DFT results

| Crystal | Space group | Case | Method | Result | lab value |
|---|---|---|---|---|---|
| hexagonal nickel nitride | P6322 | (11-20)-oriented surface, 11.5 Å film | DFT (PBE) | surface energy 1.75 J/m2 | - |
| monoclinic Cu2TcO3 | C2/m | - | DFT (r2SCAN) | theoretical band gap 0.35 eV | - |
| tetragonal Tl4HgI4Br2 | P4/mnc | - | DFT (r2SCAN) | net moment 0.00 μB/atom | - |
| orthorhombic mercury(II) bromide iodide | Cmc21 | - | hybrid DFT (HSE06) | theoretical least direct gap 3.12 eV | HgIBr (alloy, Cmc21): band gap = 2.7 eV (approximate absorption edge from UV-vis diffuse reflectance) |
| LiCuS | P42/mmc | - | r²SCAN+rVV10 | density 3.37 g/cm³; cohesive energy 3.67 eV/atom | - |
| Li2WO4 | I-42d | - | DFT (r2SCAN) | electron self-trapping energy 1.17 eV; depth of the self-trapped electron's level 2.60 eV; depth of the level of an electron self-trapped on W 2.60 eV | - |
| monoclinic Y2Pt3Si | Pc | - | r²SCAN, from the Fermi surface | mean plasma frequency 1.93 eV | - |
| orthorhombic Cd2ZnS3 | Imm2 | - | HSE06@PBE | theoretical smallest direct gap 2.321 eV | - |
| Co(OH)2 | Cmc21 | - | r²SCAN+rVV10 | net moment 0.00 μB/atom | - |
| Si6Ge3CSn2 | Cm | - | PET-OMat-S (machine-learned potential) | transverse speed of sound in a polycrystal 3.188 km/s; elastic Debye temperature 379.6 K | - |
| antifluorite magnesium stannide | - | +3% biaxial strain in the (001) plane, other dimensions held | PET-MAD-S 1.6 (machine-learned potential) | lowest optical phonon at the zone centre (negative if imaginary) 166.0 cm⁻¹ | - |
| NaCl-type copper(I) chloride | - | - | DFT (r2SCAN) | static permittivity 74.1 | CuCl (F-43m): static permittivity = 10 |
| B3As2PO12 | C2 | - | DFT (r2SCAN) | static permittivity 6.3 | - |
| tetragonal LiCu2TaS4 | P-42m | - | DFT (r2SCAN) | energy of formation -0.93 eV/atom | - |
| monoclinic CsBaP7 | P21/m | - | r²SCAN+rVV10 | theoretical band gap 1.74 eV | - |
| orthorhombic SrCdHf2O6 | Imm2 | - | hybrid DFT (HSE06) | theoretical least direct gap 4.43 eV | - |